Calculated properties

Crystal & Space group & System & Theory & Remark & Result & experiment \\
\hline
tetragonal GeTe$_4$Zn$_2$ & I$\bar{4}$2m, No. 121 & neutral Ge vacancy, 35-atom cell & HSE06 & - & theoretical widest band gap in the vicinity of the Fermi level 1.524 eV; theoretical gap between the highest occupied and lowest unoccupied levels 1.524 eV & - \\
tetragonal Ga$_2$S$_2$Te & I4$_1$md, No. 109 & substitutional Re on the Ga site, 1 in 16 & WC & doubtful & theoretical widest band gap in the vicinity of the Fermi level 0.742 eV & - \\
Cs5CuBi2 & R-3m & - & HSE06 & - & theoretical widest band gap in the vicinity of the Fermi level 1.006 eV; theoretical gap between the highest occupied and lowest unoccupied levels 1.006 eV & - \\
ε-InSe & - & substitutional Au on the In site (site 2 of 2), 1 in 16 & HSE06 & - & theoretical widest band gap in the vicinity of the Fermi level 0.484 eV; theoretical gap between the highest occupied and lowest unoccupied levels 0.426 eV & undoped InSe (P-6m2): band gap 1.31 eV (4 K, near-band-edge photoluminescence peak) \\
β-MgMoO$_4$ & - & - & rev-vdW-DF2 & - & theoretical widest band gap in the vicinity of the Fermi level 3.899 eV; theoretical gap between the highest occupied and lowest unoccupied levels 3.899 eV & optical gap 4.97 eV (the energy at which the edge's Urbach tails converge, from 100 to 500 K, by optical absorption, on a single crystal) \\
rutile F$_2$Mg & P4$_2$/mnm, No. 136 & - & revPBE0 & - & theoretical widest band gap in the vicinity of the Fermi level 10.31 eV; theoretical gap between the highest occupied and lowest unoccupied levels 10.31 eV & band gap 12.2 eV \\
trigonal Se & - & substitutional Mg dopant, 5.56% Mg & LC-ωPBE & - & theoretical widest band gap in the vicinity of the Fermi level 5.448 eV; theoretical gap between the highest occupied and lowest unoccupied levels 5.448 eV & undoped Se (hexagonal, P3121): band gap 1.74 eV (300 K, direct) \\
trigonal AgScTe$_2$ & P$\bar{3}$m1, No. 164 & - & M05 & - & theoretical widest band gap in the vicinity of the Fermi level 1.531 eV; theoretical gap between the highest occupied and lowest unoccupied levels 1.531 eV & - \\